Simulation summary

When Ba2Pd in R-3m is calculated with DFT (r2SCAN), the volume is 46.4 Å³/atom.

We ran r²SCAN shifted to the HSE06 gap + SOC on Ba2PbB6O12 in R-3 and found that its refractive index at long wavelengths is 1.72, its electronic permittivity is 2.97, its refractive index at 589 nm is 1.75, its birefringence at long wavelengths is 0.075, its birefringence at 589 nm is 0.079 and its Abbe number is 41.

When Sc2NiRhAl4 in Amm2 is calculated with DFT (r2SCAN), the field gradient Vzz (Ni) is -2.11 ×10²¹ V/m², the field gradient's asymmetry (Ni) is 0.85, the quadrupole coupling size (Ni) is 8.28 MHz, the highest NQR line (Ni) is 4.62 MHz, the field gradient Vzz (Rh) is -1.43 ×10²¹ V/m² and the field gradient's asymmetry (Rh) is 0.65.

When SrNi3Zn2 in P6/mmm is calculated with DFT (r2SCAN), the volume is 15.3 Å³/atom.

We ran DFT (r2SCAN) on Ni5InGa2 in I4/mmm and found that its states at the Fermi level is 0.56 per eV per atom.

We ran HSE12 on a freestanding sheet of Sb2SeTe2 in P2/m (2 layers) and found that its surface electron affinity is 4.41 eV.

When InGeNbO6 in P42nm is calculated with DFT (r2SCAN) (remark: signs depend on the cell's orientation), the Pockels coefficient (r33) is 5.54 pm/V, the Pockels coefficient (r51) is -0.74 pm/V and the Pockels coefficient (r13) is 0.29 pm/V.

We ran DFT (r2SCAN) on VFe4Ni3 in Immm and found that its elastic constant (C44) is 103 GPa, its elastic constant (C55) is 107 GPa and its elastic constant (C66) is 146 GPa.

When ordered Sr0.5Ca0.5Zn in Amm2 is calculated with DFT (r2SCAN), the unscreened plasma energy of free electrons is 4.57 eV, the least unscreened plasma energy over polarisations is 3.06 eV, the lowest plasmon is 10.02 eV, the plasmonic quality −ε1/ε2 at 633 nm is 1.4, the sunlight absorbed by an opaque piece is 28 % and the daylight through a 10 nm film is 50 %.

We ran PET-OMAD-S+D3(BJ) (machine-learned potential) on CB4Cl6O in R3m (at 1 GPa) and found that its volume is 18.9 Å³/atom. In experiments on CB4Cl6O (R3m) at ambient pressure, the volume is 22.69 Å³/atom (292 K, diffraction).

We ran optB86b-vdW on A15 Cr3Ga and found that its spin moment of Cr is 0.00 μB.

When SrMoMnP2 in I-4m2 is calculated with DFT (r2SCAN), the quadrupole coupling size (Mo) is 1.37 MHz, the highest NQR line (Mo) is 0.410 MHz, the field gradient Vzz (Mn) is 5.74 ×10²¹ V/m², the field gradient's asymmetry (Mn) is 0.00, the quadrupole coupling size (Mn) is 45.8 MHz and the highest NQR line (Mn) is 13.7 MHz.

When amorphous hafnium titanium zirconium oxide (Ti/(Hf+Ti+Zr) = 0.39, Zr/(Hf+Ti+Zr) = 0.1) is calculated with r²SCAN+rVV10 (remark: a learned potential made the glass), the Cahill-Pohl minimum thermal conductivity at 300 K is 0.97 W/(m K), the Cahill-Pohl minimum thermal conductivity at high temperature is 1.1 W/(m K), the longitudinal speed of sound is 5.07 km/s and the transverse speed of sound is 2.63 km/s.

We ran PET-OMat-S+D3(BJ) (machine-learned potential) on a freestanding sheet of ZrGeSSe3 in Cmc21 (1 layer) and found that its cleavage energy is 0.43 J/m2.

When FeMn2PtNi4 in Pmmm is calculated with hybrid DFT (HSE06) (remark: not the ground state; doubtful: it relaxed to a cell whose proportions differ from the given one's by over 8%), the net magnetic moment is 1.85 μB/atom.

When MgIr2Si in Cmcm is calculated with DFT (r2SCAN), the resistivity times mean free path along worst axis is 24.5 ×10⁻¹⁶ Ω m².

When Cs2RbSrF5 in Immm is calculated with DFT (r2SCAN), the energy above hull is 74 meV/atom, the cohesive energy is 4.17 eV/atom and the density is 4.02 g/cm³.

We ran DFT (r2SCAN) on BaPdO3 in P63cm (at 600 K) and found that its lattice thermal conductivity (a) is 1.3 W/(m K), its lattice thermal conductivity (b) is 1.3 W/(m K) and its lattice thermal conductivity (c) is 13 W/(m K).

We ran DFT (r2SCAN) on the (20-1) surface of BaPd3P2 in C2/m and found that its surface energy is 0.80 J/m2.

When ordered Al0.25Ga0.75O in C2 is calculated with r²SCAN+D4 (remark: without LO-TO splitting), the highest zone-center phonon frequency is 702 cm-1.

When ErFe2Ge2 in I4/mmm is calculated with DFT (r2SCAN), the resistivity times mean free path along worst axis is 20.5 ×10⁻¹⁶ Ω m² and the spin polarisation of current is 65 %.

When SnNb3(PO4)6 in R3 is calculated with PBEsol+U (remark: has imaginary modes; without LO-TO splitting), the highest zone-center phonon frequency is 1220 cm-1.

We ran hybrid DFT (HSE06) on Sr3Rh2O7 in I4/mmm and found that its sizes of the largest moments within atomic spheres (Rh) is 0.53 μB and its sizes of the largest moments within atomic spheres (O) is 0.16 μB.

We ran r²SCAN+rVV10 on BaSrNiRh in R3m and found that its resistivity times mean free path along worst axis is 90.4 ×10⁻¹⁶ Ω m² and its spin polarisation of current is 45 %.

When NaGaBr2 in P4/mmm is calculated with r²SCAN+rVV10, the energy above hull is 119 meV/atom, the cohesive energy is 2.90 eV/atom and the density is 3.75 g/cm³.

We ran r²SCAN+U on BiNiPuO6 in P-31c and found that its energy above hull is 114 meV/atom and its density is 8.27 g/cm³.

We ran DFT (r2SCAN) on CuNb3O8(10-2) surface in P21/c (O termination above CuO) and found that its surface energy is 0.91 J/m2.

We ran PBEsol+DMFT on ZrMoS2Te2 in P-6m2 and found that its calculated band gap is 0.00 eV.

When Ba3SrNb2O9 in P-3m1 is calculated with DFT (r2SCAN), the quadrupole coupling size (Nb) is 22.3 MHz and the highest NQR line (Nb) is 3.72 MHz.

We ran DFT (r2SCAN) on Ag2Zn2Ga3 in C2/m and found that its absorption of a small sphere in water (400 to 700 nm) is 8.2 μm²/μm³ and its absorption of a small sphere in water (700 to 1350 nm) is 1.9 μm²/μm³.

When Rb2TiIr3O12 in R-3m is calculated with DFT (r2SCAN), the shear modulus is 77 GPa and the Young's modulus is 190 GPa.

When LiHSeO3 in P212121 is calculated with DFT (r2SCAN) (remark: signs depend on the cell's orientation), the piezoelectric stress coefficient (e14) is 0.04 C/m², the piezoelectric stress coefficient (e25) is 0.09 C/m² and the piezoelectric stress coefficient (e36) is -0.05 C/m².